Computed values

When the (11-20) surface of Sr2LaRh (R3m) (4.1 Å film) is calculated with r2SCAN+SOC, the calculated VBM–CBM gap is 0.00 eV.
When RaS₂Sr (R-3m) is calculated with HSE06, the calculated VBM–CBM gap is 3.26 eV.
When Rb2CO3 (P21/c) is calculated with B3LYP, the calculated VBM–CBM gap is 5.07 eV.
When P₄Th₃ (I-43d) is calculated with r2SCAN+rVV10, the calculated VBM–CBM gap is 0.50 eV. Experiment gives P4Th3 (I-43d) a band gap of 0.44 eV (experimental value quoted from Schoenes et al.).
When CoC₄O₄·6H₂O (P2₁/c) is calculated with r2SCAN+U+rVV10, the calculated VBM–CBM gap is 2.97 eV.
When Na₃PaS₄ (Cmmm) is calculated with HSE06, the calculated VBM–CBM gap is 2.79 eV.
We ran HSE06 on CsSe₂TbTeZn (Cmcm) (remark: 4f levels left out) and found that its calculated VBM–CBM gap is 2.66 eV.
When Zr4ON4 (C2/m) is calculated with r2SCAN, the calculated VBM–CBM gap is 0.00 eV.
When φ-AgIn₂ (+1.5% uniaxial strain along [001]) is calculated with HISS, the calculated VBM–CBM gap is 0.00 eV. In experiments on unstrained AgIn2 (C16, I4/mcm), the band gap is 0 eV (a metal, no gap).
We ran r2SCAN+rVV10 on BiCa₃Te (Cmce) and found that its calculated VBM–CBM gap is 0.35 eV.
When AgInSc (P-6m2) is calculated with r2SCAN, the calculated VBM–CBM gap is 0.00 eV.
We ran HISS on Ag₄KRbTe₄Tl₂ (C2/m) and found that its calculated VBM–CBM gap is 1.42 eV.
When Ge₅Pt₅Ta₄ (Cc) is calculated with HSE06, the calculated VBM–CBM gap is 1.47 eV.
We ran HSE06 on LiBr7 (P-1) and found that its calculated VBM–CBM gap is 2.37 eV.
We ran HISS on a (100)-oriented Mo₃Ta₄W₄ surface (C2/m) (14.3 Å film) and found that its calculated VBM–CBM gap is 0.00 eV.
When K3Cu3Th2S7 (Cmcm) (on the r2SCAN structure) is calculated with HSE06, the calculated VBM–CBM gap is 2.29 eV. In the lab, it shows an optical gap of 2.49 eV (at an unstated temperature, by optical spectroscopy).
We ran HSE06 on Ca₃Ni₂O₁₄Si₄ (C2/c) and found that its calculated VBM–CBM gap is 2.67 eV.
We ran TPSS on FK₂O₃Sb (I4mm) and found that its calculated VBM–CBM gap is 1.39 eV.
When CdCl₆TlTm (P-31c) is calculated with HSE06 (remark: 4f levels left out), the calculated VBM–CBM gap is 4.72 eV.
When B₃Ni₅ (I4/mcm) is calculated with r2SCAN, the calculated VBM–CBM gap is 0.00 eV.
When Cl₆RaSn₂ (C2/m) is calculated with HSE06, the calculated VBM–CBM gap is 3.97 eV.
When CEuF₃Na₂O₃ (Pbca) is calculated with HSE06, the calculated VBM–CBM gap is 3.08 eV.
We ran HSE06 on ordered Ta₀.₂₅Nb₀.₇₅Mo (Pmm2) and found that its calculated VBM–CBM gap is 0.00 eV.
We ran HSE06 on Rb3NpF7 (Cm) and found that its calculated VBM–CBM gap is 4.26 eV.